{"formula": "U (Cmcm, 4 atoms per cell, diffraction)", "source": "measured", "cell volume V [Å³]": 82.33}
{"formula": "CuMn3As2 (Pnma, 24 atoms per cell, X-ray diffraction)", "source": "measured", "cell volume V [Å³]": 365}